Computed values

r2SCAN meta-GGA predicts that Ca3LaPt8 (space group No. 156) has a hull distance of 66 meV atom⁻¹, an E_coh of 5.64 eV atom⁻¹, a DOS(EF) of 0.57 per eV per atom, a bare Sommerfeld coefficient of 16.0 mJ/(mol K²), a ρ_calc of 13.16 g/cm3 and a ΔHf (incl. SOC) of -0.976 eV atom⁻¹.
r²SCAN, harmonic, at constant volume predicts that BaTaO3 (space group Pm-3m) has a harmonic phonon specific heat Cph at 298 K using the r2SCAN functional of 101.5 J/(mol K).
DFT (PBEsol) predicts that GaAlAsBi (space group No. 156) has a S_298.15 of 147.96 J/(mol K).
r²SCAN+rVV10 predicts that Cu2HgSnTe3S (space group Cm) has a hull distance of 35 meV atom⁻¹, an E_coh of 3.08 eV atom⁻¹, a DOS(EF) of 0.02 per eV per atom, a bare Sommerfeld coefficient of 0.40 mJ/(mol K²), a ρ_calc of 6.53 g/cm3 and a ΔHf (incl. SOC) of -0.202 eV atom⁻¹.
r2SCAN meta-GGA predicts that Ta4AlGe (space group No. 124) has a hull distance of 69 meV atom⁻¹, an E_coh of 6.84 eV atom⁻¹, a DOS(EF) of 0.51 per eV per atom, a bare Sommerfeld coefficient of 7.26 mJ/(mol K²), a ρ_calc of 13.49 g/cm3 and a ΔHf (incl. SOC) of -0.303 eV atom⁻¹.
PET-OMAD-S (machine-learned potential) predicts that Pd (space group R-3m) has a frequency of the lowest Γ-point optical mode (negative values denote imaginary frequencies) of 63.68 1/cm, a coefficient of linear expansion at 300 K averaged over the three principal axes of 11.25 10⁻⁶/K, a mode-averaged Grüneisen parameter at T = 300 K of 2.446, a constant-pressure heat capacity at 300 K of 24.47 J/(mol K) and a S_298.15 of 36.09 J/(mol K). When Pd (fcc, Fm-3m) is measured, the linear thermal expansion coefficient is 11.1 10⁻⁶/K (293 to 373 K), the Grüneisen parameter is 2.23 (298 K, from expansion, compressibility and heat capacity), the heat capacity is 6.21 cal/(mol K) and the standard entropy is 37.823 J/(mol K) (298 K).
r²SCAN with the coupling to phonons predicts that kotulskite (palladium monotelluride) (space group No. 194) has a r2SCAN Sommerfeld coefficient of 6.22 mJ/(mol K²). In the lab, PdTe (P63/mmc) shows a Sommerfeld coefficient of 6.3 mJ/(mol K²) (below 10 K, from the heat capacity, on a polycrystal).
r2SCAN meta-GGA gives Cu2HgSiSe2S2 (space group Fmm2) a phonon entropy Sph(50 K) of 48.0 J/(mol K), a phonon entropy Sph(100 K) of 112.0 J/(mol K), a phonon entropy Sph(200 K) of 212.8 J/(mol K), a phonon entropy Sph(298 K) of 283.2 J/(mol K), a phonon entropy Sph(600 K) of 416.0 J/(mol K) and a phonon entropy Sph(1000 K) of 516.0 J/(mol K).
r2SCAN meta-GGA predicts that Sr2TiO3F2 (space group No. 129) has an isochoric molar heat capacity at 50 K of 32.0 J/(mol K), an isochoric molar heat capacity at 100 K of 81.6 J/(mol K), an isochoric molar heat capacity at 200 K of 139.2 J/(mol K), an isochoric molar heat capacity at 298 K of 164.8 J/(mol K), an isochoric molar heat capacity at 600 K of 188.8 J/(mol K) and an isochoric molar heat capacity at 1000 K of 195.2 J/(mol K).
PBEsol+DMFT gives NiAgZn4 (space group No. 12) a Sommerfeld coefficient γ of 4.650 mJ/(mol K²).
PBEsol+DMFT predicts that a freestanding sheet of WVS4 (space group No. 51) (2-layer stack) has a Sommerfeld coefficient γ of 7.716 mJ/(mol K²).
r²SCAN+rVV10 gives Hg3CdTe4 (space group No. 31) a hull distance of 10 meV atom⁻¹, an E_coh of 1.94 eV atom⁻¹, a DOS(EF) of 0.003 per eV per atom, a bare Sommerfeld coefficient of 0.064 mJ/(mol K²), a ρ_calc of 7.32 g/cm3 and a ΔHf (incl. SOC) of -0.251 eV atom⁻¹.
harmonic phonons in HSE06 (as a correction to r²SCAN's) gives tetragonal copper(I) sulfide (Cu2S) (element: Cu) a HSE06 ratio of the top to the bottom of the first phonon gap (1 if gapless) of 1.2, a vibrational zero-point energy (ZPE) with the HSE06 hybrid functional of 29.5 meV atom⁻¹, a phonon entropy at 298 K calculated with the HSE06 hybrid functional of 112.5 J/(mol K), a CV (298 K, harmonic, HSE06) of 70.2 J/(mol K), a Cu phonon band center from HSE06 of 108 1/cm and an average force constant of copper (HSE06) of 57 N/m. When Cu2S (α) is measured, the standard entropy is 121 J/(mol K) (298.15 K) and the heat capacity is 76.1 J/(mol K) (298 K).
r²SCAN, harmonic predicts that K2NaSbO4 (space group P2/c) has an upper edge divided by lower edge of the lowest-frequency gap in the r2SCAN phonon spectrum (set to 1 without a gap) of 1, a phonon zero-point energy computed with the r2SCAN functional of 54.9 meV atom⁻¹ and a phonon entropy at 298 K calculated with r2SCAN of 186.4 J/(mol K).
r2SCAN meta-GGA predicts that TiFeNiSn (space group No. 216) has a hull distance of 150 meV atom⁻¹, an E_coh of 4.60 eV atom⁻¹, a DOS(EF) of 0.55 per eV per atom, a bare Sommerfeld coefficient of 5.20 mJ/(mol K²), a ρ_calc of 8.21 g/cm3 and a ΔHf (incl. SOC) of -0.285 eV atom⁻¹.
r²SCAN+U predicts that SrLaNiO4 (space group No. 107) has a hull distance of 6 meV atom⁻¹, a DOS(EF) of 0.12 per eV per atom, a bare Sommerfeld coefficient of 2.03 mJ/(mol K²) and a ρ_calc of 6.37 g/cm3.
PBEsol+DMFT predicts that La2PdZnAs2O2 (space group No. 115) ((110) biaxial strain, ε = +1.6%) has a Sommerfeld coefficient γ of 10.272 mJ/(mol K²).
r2SCAN meta-GGA gives Ti5MnGa2 (space group No. 139) a hull distance of 93 meV atom⁻¹, an E_coh of 4.32 eV atom⁻¹, a DOS(EF) of 0.49 per eV per atom, a bare Sommerfeld coefficient of 9.12 mJ/(mol K²) and a ρ_calc of 5.80 g/cm3.
r²SCAN+rVV10 gives AgInS2 (silver indium sulfide) (space group No. 156) a hull distance of 112 meV atom⁻¹, an E_coh of 3.43 eV atom⁻¹, a DOS(EF) of 0.14 per eV per atom, a bare Sommerfeld coefficient of 1.28 mJ/(mol K²) and a ρ_calc of 4.87 g/cm3. Measurements on AgInS2 (chalcopyrite, I-42d) find a density of 5 g/cm³ (X-ray).
r2SCAN meta-GGA gives AmZnSbO (space group No. 129) a hull distance of 0.0 meV atom⁻¹, an E_coh of 3.88 eV atom⁻¹, a DOS(EF) of 0.60 per eV per atom, a bare Sommerfeld coefficient of 5.64 mJ/(mol K²), a ρ_calc of 8.89 g/cm3 and a ΔHf (incl. SOC) of -1.638 eV atom⁻¹.
r2SCAN meta-GGA predicts that Sc2HfAgN (space group No. 123) has a hull distance of 68 meV atom⁻¹, an E_coh of 5.34 eV atom⁻¹, a DOS(EF) of 0.70 per eV per atom, a bare Sommerfeld coefficient of 8.20 mJ/(mol K²), a ρ_calc of 7.58 g/cm3 and a ΔHf (incl. SOC) of -0.926 eV atom⁻¹.
r2SCAN meta-GGA predicts that YRu2Zn2B (space group P4/mmm) has a hull distance of 0.0 meV atom⁻¹, an E_coh of 4.73 eV atom⁻¹, a DOS(EF) of 0.45 per eV per atom, a bare Sommerfeld coefficient of 6.42 mJ/(mol K²) and a ρ_calc of 7.78 g/cm3.
r2SCAN meta-GGA gives Ba7In2P (space group No. 15) a hull distance of 78 meV atom⁻¹, an E_coh of 2.76 eV atom⁻¹, a DOS(EF) of 0.25 per eV per atom, a bare Sommerfeld coefficient of 5.8 mJ/(mol K²) and a ρ_calc of 4.56 g/cm3.
PBEsol+DMFT predicts that Ti3Ir2Ga3 (space group P-62m) has a Sommerfeld coefficient γ of 6.480 mJ/(mol K²).
r2SCAN meta-GGA predicts that Mn2AlSi (space group No. 139) has a hull distance of 33 meV atom⁻¹, an E_coh of 3.99 eV atom⁻¹, a DOS(EF) of 0.62 per eV per atom, a bare Sommerfeld coefficient of 5.84 mJ/(mol K²) and a ρ_calc of 5.32 g/cm3.
r2SCAN meta-GGA gives ullmannite-type PdSbS an isochoric molar heat capacity at 50 K of 21.6 J/(mol K), an isochoric molar heat capacity at 100 K of 47.7 J/(mol K), an isochoric molar heat capacity at 200 K of 65.7 J/(mol K), an isochoric molar heat capacity at 298 K of 70.5 J/(mol K), an isochoric molar heat capacity at 600 K of 73.8 J/(mol K) and an isochoric molar heat capacity at 1000 K of 74.4 J/(mol K).
r2SCAN meta-GGA gives LaCoSn2 (space group Cmcm) a hull distance of 86 meV atom⁻¹, an E_coh of 4.25 eV atom⁻¹, a DOS(EF) of 0.41 per eV per atom, a bare Sommerfeld coefficient of 3.84 mJ/(mol K²), a ρ_calc of 7.71 g/cm3 and a ΔHf (incl. SOC) of -0.461 eV atom⁻¹.
r2SCAN meta-GGA predicts that NbCuZn (space group No. 107) has a hull distance of 59 meV atom⁻¹, an E_coh of 4.00 eV atom⁻¹, a DOS(EF) of 0.50 per eV per atom, a bare Sommerfeld coefficient of 3.51 mJ/(mol K²) and a ρ_calc of 8.55 g/cm3.
r2SCAN meta-GGA predicts that CuAu3In (space group No. 59) has a hull distance of 52 meV atom⁻¹, an E_coh of 3.40 eV atom⁻¹, a DOS(EF) of 0.34 per eV per atom, a bare Sommerfeld coefficient of 4.05 mJ/(mol K²), a ρ_calc of 13.91 g/cm3 and a ΔHf (incl. SOC) of -0.097 eV atom⁻¹.
r2SCAN meta-GGA predicts that Y2CoNiSn4 (space group No. 6) has a hull distance of 72 meV atom⁻¹, an E_coh of 4.30 eV atom⁻¹, a DOS(EF) of 0.28 per eV per atom, a bare Sommerfeld coefficient of 5.36 mJ/(mol K²), a ρ_calc of 7.26 g/cm3 and a ΔHf (incl. SOC) of -0.468 eV atom⁻¹.
PBEsol+DMFT predicts that GdCoIn5 (space group No. 123) has a Sommerfeld coefficient γ of 5.866 mJ/(mol K²).
r2SCAN meta-GGA predicts that Co3NiPt12 (space group No. 123) has a hull distance of 3 meV atom⁻¹, an E_coh of 5.56 eV atom⁻¹, a DOS(EF) of 0.98 per eV per atom, a bare Sommerfeld coefficient of 36.8 mJ/(mol K²), a ρ_calc of 18.52 g/cm3 and a ΔHf (incl. SOC) of -0.108 eV atom⁻¹.